With DFT (r2SCAN), we obtain for Nb2PS [Imm2] a volume of 15.8 Å³/atom.
Calculations on MoMn2Al [Fm-3m] (under biaxial strain of -1.5% in the (001) plane) with DFT (PBEsol) yield a lowest optical phonon at the zone centre (negative if imaginary) of 198.7 cm⁻¹.
Calculations on BaCu6Te6Se [P2] with DFT (r2SCAN) yield a field gradient Vzz (Ba) of 1.45 ×10²¹ V/m², a field gradient's asymmetry (Ba) of 0.63, a quadrupole coupling size (Ba) of 8.30 MHz, a highest NQR line (Ba) of 4.42 MHz, a field gradient Vzz (Se) of -10.1 ×10²¹ V/m² and a field gradient's asymmetry (Se) of 0.69.
With r²SCAN+U, we obtain for BaCaCrF7 [P2_1/c] an energy above hull of 32 meV/atom and a density of 4.25 g/cm³.
With DFT (r2SCAN), we obtain for La2NiIrZn4 [Amm2] an energy of formation of -0.48 eV/atom.
Calculations on zinc-site zirconium (Zr_Zn) in cubic zinc telluride with r²SCAN+rVV10 with HSE06 band edges (remark: further charges may be stable) yield a transition level above valence band (+2/+1) of 0.68 eV, a transition level below conduction band (+2/+1) of 1.64 eV, a transition level above valence band (+1/0) of 1.32 eV and a transition level below conduction band (+1/0) of 1.00 eV.
With DFT (r2SCAN), we obtain for bcc cobalt metal a unscreened plasma energy of free electrons of 8.84 eV, a lowest plasmon of 15.34 eV, a plasmonic quality −ε1/ε2 at 633 nm of 0.32, a sunlight absorbed by an opaque piece of 27 %, a daylight through a 10 nm film of 34 % and a mean interband ε2 from 800 to 2500 nm of 12. In the lab, Co (P63/mmc) shows a plasma energy of 3.97 eV (Drude fit by eye to infrared optical constants).
Calculations on monoclinic thallium gallium selenide with hybrid DFT (HSE06) yield a theoretical band gap of 1.81 eV. As measured, TlGaSe2 (C2/c) has a band gap of 1.95 eV (monoclinic, indirect).
With r²SCAN+rVV10, we obtain for C4H10Hg2O6P2 [P2_1/c] a mean on site force constant (Hg) of 150 N/m, a mean on site force constant (H) of 214 N/m, a mean on site force constant (C) of 767 N/m, a mean on site force constant (P) of 941 N/m and a mean on site force constant (O) of 363 N/m.
With DFT (r2SCAN), we obtain for Y2CuAu [Amm2] a resistivity times mean free path along worst axis of 20.5 ×10⁻¹⁶ Ω m².
With hybrid DFT (HSE06), we obtain for In7AlAs8 [P2_12_12] a theoretical band gap with spin-orbit coupling of 0.61 eV.
With r²SCAN+rVV10, we obtain for BaPt4Bi12 [Im-3] a states at the Fermi level of 0.52 per eV per atom.
Calculations on Na8GeSi6O18 [R-3m] with DFT (r2SCAN) yield an electron mass (in the ab plane) of 0.48 m_e and an electron mass (along c) of 0.52 m_e.
With optB88-vdW, we obtain for Cu2SnS3 [Cc] an energy of formation of -0.39 eV/atom. As measured, it has a formation enthalpy of -263.8 kJ/mol (powder, measured enthalpy of 2CuS + SnS reaction).
Calculations on InGaSe3 [Cmc2_1] with r²SCAN+rVV10 yield a shear modulus of 18 GPa and a Young's modulus of 46 GPa.
With DFT (r2SCAN), we obtain for CsRbSe [P4/nmm] a lowest optical phonon at the zone centre (negative if imaginary) of 32.74 cm⁻¹.